First-principles data

rock-salt rubidium iodide, at 1 GPa / PET-OMAD-S (machine-learned potential) (remark: without LO-TO splitting) / highest-frequency Γ mode without LO–TO splitting: 85 cm-1; vs lab value: RbI (Fm-3m): highest zone-centre phonon 76 cm⁻¹ (film, far-infrared transmission)
trigonal Lu₂InN₃ (space group #164) / PBEsol (remark: without LO-TO splitting) / highest-frequency Γ mode without LO–TO splitting: 579 cm-1
Na3AsS3 (space group P213) / r2SCAN+rVV10 (remark: without LO-TO splitting) / highest-frequency Γ mode without LO–TO splitting: 374 cm-1
CsCl-type ruthenium monosilicide, -1.5% [110] uniaxial strain / PBEsol (remark: without LO-TO splitting) / highest-frequency Γ mode without LO–TO splitting: 269 cm-1